Task: estimate the r2SCAN meta-GGA result for Rb₂GdInO₄ (P3̄m1, No. 164).
Answer: mean atomic volume 16.6 Å³ per atom

Q: What does HSE06 hybrid DFT give for NbV3O10 (P1) (at 6 GPa)?
A: The mean atomic volume is 11.9 Å³ per atom.

Q: What does r2SCAN meta-GGA give for PtSi (platinum silicide) (P2₁3, No. 198)?
A: The mean atomic volume is 15.0 Å³ per atom.
When PtSi (Pnma) is measured, the volume is 14.79 Å³/atom (diffraction).

Task: estimate the vdW-DF-cx result for As₂OS₂ (P4/nmm, No. 129).
Answer: mean atomic volume 16.5 Å³ per atom

Task: estimate the SevenNet-0 (machine-learned potential) result for K₂HfF₄BrCl (Cm, No. 8) (at 3 GPa).
Answer: mean atomic volume 19.8 Å³ per atom

Task: estimate the SevenNet-0 (machine-learned potential) result for Ta₃Hg (Pm3̄n, No. 223).
Answer: mean atomic volume 18.5 Å³ per atom

Task: estimate the LAK result for LaIrSiP (P4/nmm, No. 129).
Answer: mean atomic volume 20.6 Å³ per atom

Task: estimate the r2SCAN meta-GGA result for Hf₃VMn₈ (P3m1, No. 156).
Answer: mean atomic volume 15.4 Å³ per atom

Task: estimate the HSE06 hybrid DFT result for AgCuAl₂S₄ (I4̄2m, No. 121).
Answer: mean atomic volume 19.9 Å³ per atom

Task: estimate the HSE06 hybrid DFT result for Sr₂NiAl (R3m, No. 160).
Answer: mean atomic volume 32.7 Å³ per atom

Task: estimate the DFT (PBEsol) result for Sc2LiGa (I4/mmm).
Answer: mean atomic volume 18.6 Å³ per atom

Q: What does r2SCAN meta-GGA give for Ni₃Ga₂Ge (P6₃/mmc, No. 194)?
A: The mean atomic volume is 13.8 Å³ per atom.

Q: What does r2SCAN meta-GGA give for Zr2V3Si (P63/mmc)?
A: The mean atomic volume is 16.7 Å³ per atom.

Task: estimate the r2SCAN meta-GGA result for B2 NdZn.
Answer: mean atomic volume 24.7 Å³ per atom
In experiments on it, the volume is 24.45 Å³/atom (diffraction).

Task: estimate the r2SCAN+rVV10 result for LiAlPo₂ (I4̄2d, No. 122).
Answer: mean atomic volume 32.5 Å³ per atom

Q: What does DFT (PBEsol) give for BaV₃O₈ (C2/m, No. 12) (-1% biaxial strain parallel to (001))?
A: The mean atomic volume is 14.8 Å³ per atom.